First-principles data

When holes in BaIn2O4 in P21/c is calculated with HSE06, the highest power factor over relaxation time (300 K) is 11 ×10¹⁰ W/(m K² s), the highest power factor over relaxation time (600 K) is 12 ×10¹⁰ W/(m K² s) and the highest power factor over relaxation time (900 K) is 12 ×10¹⁰ W/(m K² s).
When CrAlSi2 in Cmcm (double counting: fixed, bands: pbesol, kelvin: 600) is calculated with PBEsol+DMFT at 600 K with a fixed double counting, the magnetic ions' share of the states at the poorer edge of the gap by DMFT, taken as 0 if there is no gap or a wide band sets it is 0.00 %.
We ran PBEsol+DMFT on Mo2VSe4Te2 in P3m1 and found that its largest lasting moment of a d shell in the paramagnet is 0.846 μB, its largest instantaneous moment of a d shell is 2.054 μB and its mass enhancement of the quasiparticles is 1.599.
When Pd3Pt2Au in P4/mmm is calculated with r2SCAN, the mean field temperature is 246 K, the Curie Weiss temperature is 241 K and the magnon bandwidth is 516 meV.
We ran r2SCAN on PuO(AsO4) in C2/c and found that its elastic constant (C44) is 18.9 GPa, its elastic constant (C55) is 69.4 GPa, its elastic constant (C66) is 11.2 GPa, its elastic constant (C15) is 29.1 GPa, its elastic constant (C25) is 3.5 GPa and its elastic constant (C35) is -35.5 GPa.
We ran r2SCAN on a dilute Cu solute in rock-salt MnN in Fm-3m (remark: it replaces Mn; with a chemical potential of -0.57 eV for the replaced atom) and found that its heat of solution from its element is 1.86 eV.
We ran r2SCAN+rVV10 on 75ZnO·25Al2O3 glass (remark: a learned potential made the glass) and found that its harmonic heat capacity (500 K) is 0.696 J/(g K) and its harmonic heat capacity (600 K) is 0.722 J/(g K).
We ran r2SCAN on CaBiO2Cl in P21/m (at 300 K) and found that its frequency below which heat is carried (50%) is 43 cm-1 and its frequency below which heat is carried (90%) is 276 cm-1.
We ran r2SCAN on YZrTaN3 in P21/m and found that its states at the Fermi level per eV per atom of its element (Y 4d) is 0.14, its states at the Fermi level per eV per atom of its element (Zr 4d) is 0.34, its states at the Fermi level per eV per atom of its element (Ta 5d) is 0.64 and its states at the Fermi level per eV per atom of its element (N 2p) is 0.11.
When glaserite-type K3ErV2O8 in P-3m1 is calculated with r2SCAN, the electron mass (in the ab plane) is 1.5 m_e and the electron mass (along c) is 3.6 m_e.
We ran HSE06 with spin–orbit coupling on holes in CdIn2GeN4 in I-42m and found that its highest power factor over relaxation time (300 K) is 38 ×10¹⁰ W/(m K² s), its highest power factor over relaxation time (600 K) is 70 ×10¹⁰ W/(m K² s) and its highest power factor over relaxation time (900 K) is 81 ×10¹⁰ W/(m K² s).
When 74TiO2·19HfO2·7BaO glass is calculated with r2SCAN+rVV10 (remark: a learned potential made the glass), the density is 5.23 g/cm³.
We ran r2SCAN on ZnGa15 in P-6m2 and found that its electrons per atom (filled shells, Zn 3d) is 9.9, its band centre from the Fermi level (filled shells, Zn 3d) is -7.82 eV, its electrons per atom (filled shells, Ga 4s) is 1.2, its band centre from the Fermi level (filled shells, Ga 4s) is -5.40 eV, its electrons per atom (filled shells, Ga 4p) is 1.8 and its band centre from the Fermi level (filled shells, Ga 4p) is -4.22 eV.
When Fe2O2(TeO3) in P21/c is calculated with r2SCAN+U, the volume is 13 Å³ per atom.
We ran r2SCAN+rVV10 on P-31m CaSb2O6 (10-12) covered by Pca21 ZrO2 (100) and found that its work of separation is 1.54 J/m², its shortest distance across is 1.91 Å and its interface dipole is 0.428 eV.
When LiZnAsO4 in I-4 is calculated with PBEsol, the lowest optical phonon at the zone centre (negative if imaginary) is 157.4 cm⁻¹, the mean electronic relative permittivity is 3.080, the mean lattice thermal conductivity at 300 K is 8.280 W/(m K), the lattice thermal conductivity across the c axis at 300 K is 6.992 W/(m K), the lattice thermal conductivity along the c axis at 300 K is 10.85 W/(m K) and the mean lattice thermal conductivity at 300 K with a single isotope of each element is 8.379 W/(m K).
We ran r2SCAN on NiUS3 in Pnma and found that its states at the Fermi level per eV per atom of its element (Ni 3d) is 0.12, its states at the Fermi level per eV per atom of its element (U 6d) is 0.017, its states at the Fermi level per eV per atom of its element (U 5f) is 0.085 and its states at the Fermi level per eV per atom of its element (S 3p) is 0.028.
When TiTaWCo in F-43m is calculated with PBEsol, the volume is 15 Å³ per atom.
When cristobalite-type boron orthophosphate is calculated with revPBE+D3, the lattice constant a is 4.328 Å and the lattice constant c is 6.710 Å. Experiment gives it a = 4.345, c = 6.641 Å (powder, 295 K, X-ray diffraction).
When Ti2CoPd in P4/mmm is calculated with r2SCAN, the log moment slope with log volume is 2.48 and the hydrostatic bulk modulus is 160 GPa.
We ran r2SCAN+rVV10 on K5CuSb2 in R-3m and found that its electrons per atom (filled shells, K 3p) is 6.0, its band centre from the valence band top (filled shells, K 3p) is -14.97 eV, its electrons per atom (filled shells, Cu 3d) is 9.8, its band centre from the valence band top (filled shells, Cu 3d) is -1.96 eV, its electrons per atom (filled shells, Sb 5s) is 1.7 and its band centre from the valence band top (filled shells, Sb 5s) is -8.02 eV.
When CaZrB4 in P6/mmm is calculated with r2SCAN, the field gradient Vzz (Ca) is -2.19 ×10²¹ V/m², the field gradient's asymmetry (Ca) is 0.00, the quadrupole coupling size (Ca) is 2.16 MHz, the highest NQR line (Ca) is 0.464 MHz, the field gradient Vzz (Zr) is 4.91 ×10²¹ V/m² and the field gradient's asymmetry (Zr) is 0.00.
We ran r2SCAN on a Bi3NbO7(010) slab in P-1 (outermost layer Bi, subsurface Bi and O) and found that its outer atoms move out from slab middle (Bi) is -0.78 Å.
We ran r2SCAN on HfNbSn in P4/nmm and found that its quadrupole coupling size (Nb) is 16.5 MHz, its highest NQR line (Nb) is 2.74 MHz, its field gradient Vzz (Sn) is -4.19 ×10²¹ V/m² and its field gradient's asymmetry (Sn) is 0.00.
We ran r2SCAN+rVV10 with HSE06 band edges on the P63/mmc Mg (0001)/F-43m YPtSb (110) contact (remark: this method failed a lab check: a barrier's change between two metals on one substrate) and found that its electron barrier is 0.620 eV and its hole barrier is 0.0225 eV.
When KPbCeCl6 in P-31c is calculated with HSE06, the theoretical band gap is 4.9 eV.
We ran r2SCAN on breyite (monocalcium silicate) and found that its electron Frohlich coupling is 2.63, its electron polaron binding is 171 meV, its electron polaron mass is 0.86 m_e, its hole Frohlich coupling is 8.12 and its mean longitudinal polar phonon is 63 meV.
We ran r2SCAN on YScMg2 in P4/mmm (remark: metallic, and in good metals electrons carry most of the heat) and found that its bulk over shear modulus is 2.16, its longitudinal sound speed is 5.13 km/s, its transverse sound speed is 2.74 km/s, its mean sound speed is 3.06 km/s, its Debye temperature is 310 K and its minimum lattice thermal conductivity is 0.68 W/(m K).
When HfTiIr4Zn2 in P4/mmm is calculated with PET-OMat-S (machine-learned potential), the lowest optical phonon at the zone centre (negative if imaginary) is 90.73 cm⁻¹.
We ran r2SCAN on ZrNi5Si in P4/mmm and found that its lattice constant a is 3.715 Å and its lattice constant c is 6.364 Å.
We ran r2SCAN on Sc3Te in P4/mmm and found that its formation energy is -0.6 eV per atom.
We ran r2SCAN+rVV10 on Pm-3m TlCl (100) covered by P4/mmm FePd (001) (remark: this method failed a lab check: work of separation) and found that its work of separation is 0.70 J/m².